DFT results

| compound | symmetry | case | functional | remark | result | experimental value |
|---|---|---|---|---|---|---|
| CaN₂Cl₂ | C2/m | biaxial ε∥ = +1.6%, (001) plane | MACE-MPA-0+D3(BJ) (machine-learned potential) | - | lowest zone-center optical phonon frequency (negative if imaginary) 53.00 cm^-1 | - |
| BaHCl | P4/nmm | - | HSE06 | - | calculated band gap 4.44 eV | - |
| Ca₄N₂ClI | R3̄m | - | PBE0 | - | calculated band gap 4.12 eV | - |
| Ag6Zn6In | Immm | - | r2SCAN | - | calculated band gap 0.00 eV | - |
| Y₂PdO₄ | Pbca | evaluated at temperature T = 300 K | r2SCAN | - | frequency at 50% cumulative lattice thermal conductivity 74 cm^-1; frequency at 90% cumulative lattice thermal conductivity 215 cm^-1 | - |
| BaYCo₄P₄ | P4/mmm | - | r2SCAN | - | d ln μ/d ln V of the magnetic moment μ 1.80; bulk modulus under hydrostatic loading 104 GPa | - |
| Ba₂FeSbO₆ | Fm3̄m | - | r2SCAN+U | - | stiffness coefficient c11 248 GPa; stiffness coefficient c12 112 GPa; stiffness coefficient c44 115 GPa | - |
| ceria (CeO₂) | Fm3̄m | biaxial ε∥ = +2%, (001) plane | PBEsol | - | volume per atom 13.5 Å^3/atom | unstrained CeO2 (Fm-3m): volume 13.20 Å³/atom (diffraction) |
| CaY₃ | P6̄m2 | - | r2SCAN | - | site-projected magnetic moment of Ca -0.13 μ_B | - |
| GdNiAl₄Ge₂ | R3̄m | - | PBEsol | - | magnetic moment 0.87 μB/atom | saturation moment per atom 0.8375 μB (single crystal, in a saturating field, 1.8 K, magnetisation at 7 T) |
| K2TiO2Se | Cmcm | - | HSE06 | - | calculated band gap 3.29 eV | - |
| zirconium titanate | P4̄2₁m | +2% [001] uniaxial strain, lateral dimensions fixed | PBEsol | - | mean nearest-neighbor separation 1.985 Å; shortest Ti–neighbor distance in the first coordination shell 1.946 Å; maximum distance from Ti to its first-shell neighbors 2.019 Å | - |
| Mg₂PtSn₂ | P1̄ | - | r2SCAN | - | ε2^inter(0.5 eV) 64; ε2^inter(0.75 eV) 37; ε2^inter(1 eV) 20; ε2^inter(1.25 eV) 15; ε2^inter(1.5 eV) 15; ε2^inter(2 eV) 19 | - |
| Ba₂NiAg₃Si₂ | P3m1 | - | r2SCAN-L | - | density of electronic states g(E) within roughly 0.2 eV on either side of the Fermi level 0.451 states/eV per atom | - |
| KZn₄P₃ | R3̄m | point defect V_Zn[0], Wyckoff 6c, x = 0, y = 0, z = 0.2, zinc-rich | r2SCAN | - | formation energy 0.79 eV | - |
| Ni₃Au | I4/mmm | point defect Li_Ni (site 1 of 2), Li doping level: 6.67% | r2SCAN | doubtful: the k-mesh, or the interpolation on it, may be too coarse | net μ_spin per cell 8.739 μ_B | - |